Simulation summary

Calculations on dolomite-type BaTi(BO3)2 (R-3) with r2SCAN+rVV10 yield an E_form of -3.10 eV/atom.
Calculations on a freestanding sheet of FePTe3 (R-3) (2 ML) with rev-vdW-DF2 (remark: doubtful) yield an energy of cleavage of 0.51 J/m².
With r2SCAN+rVV10, we obtain for FeGa3As4 (P-4m2) a ρ_calc of 5.29 g/cm³, an energy relative to competing phases of 101 meV per atom and a cohesive energy Ec of 3.55 eV/atom.
With revPBE, we obtain for CeFeCoGe2 (I-4m2) (+2% biaxial strain in the (001) plane) (remark: doubtful) an electronic DOS in a window of about ±0.2 eV centered on the Fermi energy of 1.135 states/eV per atom.
With DFT (r2SCAN), we obtain for HfSiC2 (P3m1) (remark: doubtful) an E_form of -0.21 eV/atom.
Calculations on a freestanding sheet of BiSbTe3 (P21/m) (1 layer thick) with r2SCAN+D3(BJ) yield an energy of cleavage of 0.32 J/m².
With DFT (PBEsol), we obtain for Th2Sb3Se (P4mm) an E_form of -1.05 eV/atom.
With DD-r2SCANH with spin-orbit coupling, we obtain for BiSI (Pmmn) a DD-r2SCANH minimum direct gap minus fundamental gap of 0.03 eV.
Calculations on AcI (Fm-3m) with DFT (r2SCAN) yield a magnetization M of 0.00 μB/atom.
With r2SCAN+rVV10, we obtain for 1T-TaS2 (P-3m1) a solar absorptivity of a planar surface of 55 %, a localized surface plasmon resonance quality factor −ε1/ε2 at 633 nm of 0.12 and a 633 nm reflectivity of 45 %.
With Tersoff (force field), we obtain for hexagonal diamond Si an atomic volume of 20.0 Å³/atom. Experimentally, Si (Fd-3m) has a volume of 20.02 Å³/atom (298 K, diffraction).
Calculations on Cr2ReB (Cmcm) with DFT (r2SCAN) yield a magnetization M of 0.00 μB/atom.
Calculations on zinc-blende CdTe (F-43m) (+1.5% biaxial strain in the (001) plane) with DFT (PBEsol) (remark: without LO-TO splitting) yield an ω_max(Γ) of 140 cm^-1. Experimentally, unstrained CdTe (F-43m) has a highest zone-centre phonon of 141 cm⁻¹ (Raman scattering).
Calculations on KNbO3 (R3m) with hybrid DFT (HSE06) yield a theoretical minimum vertical gap between the valence and conduction bands of 4.11 eV.
Calculations on ReOs3B2 (P3m1) with DFT (r2SCAN) yield a K0 of 388 GPa.
Calculations on LiH (Fm-3m) (at 10 GPa) with DFT (PBEsol) yield a theoretical band-gap energy of 2.52 eV.